Simulation summary

Compound & Space group & System & experimental value & Functional & Volume [Å³/atom] \\
\hline
monoclinic NaLaCrOsO6 & P2_1, No. 4 & - & - & r2SCAN+U & 11.6 \\
orthorhombic Sc(CN2)F & Pmmm, No. 47 & - & - & r2SCAN & 14.3 \\
tetragonal LiCu2F6 (lithium copper fluoride) & P4_2/mnm, No. 136 & - & - & r2SCAN & 10.5 \\
In2TeSe2 & Cm & - & - & PBE & 32.6 \\
Hf2Re3Os & P63/mmc & - & - & r2SCAN & 16.9 \\
orthorhombic HgPd(CN)2 & Imm2, No. 44 & - & - & LDA & 16.3 \\
α-AlF3 & R-3c & -3% biaxial strain in the (0001) plane & unstrained AlF3 (R-3c): volume 10.90 Å³/atom (diffraction) & PBEsol & 10.5 \\
trigonal CsC4Bi & P-3m1, No. 164 & - & - & PBEsol & 21.6 \\